We ran r²SCAN on an indium atom occupying a magnesium lattice site (InMg) in GaMg [No. 63] (1/12 substitution) and found that its mean density of states in a window of roughly ±0.4 eV centred on EF is 0.258 states/eV per atom. When the junction between Ge0.9375Si0.0625 and Ge0.40625Si0.59375, strained to Si0.125Ge0.875 (001) is calculated with HSE06 + spin-orbit coupling, the conduction band offset of Ge0.40625Si0.59375 with respect to Ge0.9375Si0.0625 is -0.419 eV, the valence band offset of Ge0.9375Si0.0625 with respect to Ge0.40625Si0.59375 is 0.332 eV, the calculated Eg(Si0.0625Ge0.9375) is 0.783 eV and the calculated Eg(Si0.59375Ge0.40625) is 0.695 eV. We ran r2SCAN+rVV10 on an Al (100)/tetragonal MoO2 (101) junction, fit 2 and found that its ideal work of separation is 2.29 J m-2 and its closest atomic contact across the interface is 1.79 angstrom. We ran MACE-MPA-0 (machine-learned potential) on Au3In [No. 139] and found that its min. optical phonon freq. at Γ (imag. as negative) is 36.27 cm⁻¹. When La7Ti8RuSb8O48 [C2] is calculated with PBEsol, the atomic volume is 12.9 Å³/atom. When amorphous Lu0.7Mg0.3O1.35 on 4H-SiC is calculated with r2SCAN with hybrid band edges (remark: a learned potential made the glass), the valence band offset of 4H-SiC with respect to Lu0.7Mg0.3O1.35 is 2.531 eV. We ran SevenNet-0 (machine-learned potential) on Lu4NO3 [Pm-3m] and found that its enthalpy of formation is -2.62 eV atom⁻¹. When ordered PbSe0.2S0.8 [No. 12] is calculated with HSE06, the calculated smallest direct gap is 0.79 eV, the calculated band gap including spin-orbit coupling is 0.27 eV and the calculated smallest direct gap including spin–orbit coupling (SOC) is 0.27 eV. When Au2Ge2La [No. 139] is calculated with r2SCAN0, the unit cell dimension a is 4.462 angstrom and the c-axis lattice parameter is 10.395 angstrom. In experiments on it, a = 4.422, c = 10.45 Å (ThCr2Si2-type tetragonal, 300 K, powder XRD). We ran PET-OMAD-S (machine-learned potential) on AlAsNP [No. 17] and found that its min. optical phonon freq. at Γ (imag. as negative) is -262.6 cm⁻¹. We ran r2SCAN+rVV10 on the (10-3) surface of HfSe2S [P21/m] (remark: perhaps lowered by a distortion) and found that its surface energy γ is 0.28 J m-2. We ran r2SCAN + spin-orbit coupling on electrons in CaBi2O4 [Imma] and found that its highest power factor normalised by the relaxation time at 300 K is 9.4 ×10¹⁰ W/(m K² s), its highest power factor normalised by the relaxation time at 600 K is 19 ×10¹⁰ W/(m K² s) and its highest power factor normalised by the relaxation time at 900 K is 24 ×10¹⁰ W/(m K² s). When AuCl5Cs6 [No. 12] is calculated with r2SCAN+rVV10, the electron density-of-states effective mass is 1.4 m_0, the NC (300 K) is 4.1e+19 cm⁻³, the CB1–CB2 separation is 0.19 eV, the hole mass is 10 m_0, the hole density-of-states effective mass is 11 m_0 and the effective density of states in the valence band at 300 K is 9.1e+20 cm⁻³. When LaO4SrV [No. 9] is calculated with r²SCAN, the atomic volume is 13.5 Å³/atom. We ran r²SCAN on Y3Au3Sb4 [I-43d] (remark: signs depend on the cell's orientation) and found that its ionic Pockels coefficient r41 is -0.55 pm/V. We ran SCAN on Ru2PtAl3 [P2/m] and found that its mean density of states in a window of roughly ±0.4 eV centred on EF is 0.332 states/eV per atom. When Cr2Cu5Ni [I4/mmm] is calculated with PBEsol, the enthalpy of formation is 0.25 eV atom⁻¹. When FeIr2Ni [No. 119] is calculated with r²SCAN, the mean Bader atomic volume of iron is 9.4 Å3, the mean Bader atomic volume of nickel is 10.1 Å3 and the mean Bader atomic volume of iridium is 16.0 Å3. We ran r²SCAN on neutral antisite aluminum on the silicon sublattice (AlSi) in Al4PtSi [No. 166] (periodic cell with 24 atoms) (remark: doubtful) and found that its mean density of states in a window of roughly ±0.4 eV centred on EF is 0.314 states/eV per atom. When GaMoTiV [No. 216] is calculated with HSE06, the calculated band-gap energy is 0.00 eV. When a RuSi (100)/Ge (111) junction is calculated with r2SCAN+rVV10 with HSE06 band edges, the valence band offset of RuSi with respect to Ge is 0.0149 eV and the conduction band offset of RuSi with respect to Ge is 0.0403 eV. We ran PBEsol on AlRu3Sc2 [No. 65] and found that its min. optical phonon freq. at Γ (imag. as negative) is 107.0 cm⁻¹. We ran r²SCAN on Ni5Sn [No. 65] (+1% (001) biaxial strain) and found that its mean density of states in a window of roughly ±0.2 eV centred on EF is 1.385 states/eV per atom, its strain energy is 1.361 meV/atom and its half-trace of the in-plane stress tensor (compression negative) is 1.753 GPa. When BaCuPdSn2 [No. 129] is calculated with r²SCAN, the small-sphere absorption in water over the 400–700 nm range is 30 μm²/μm³ and the small-sphere absorption in water over the 700–1350 nm range is 5.8 μm²/μm³.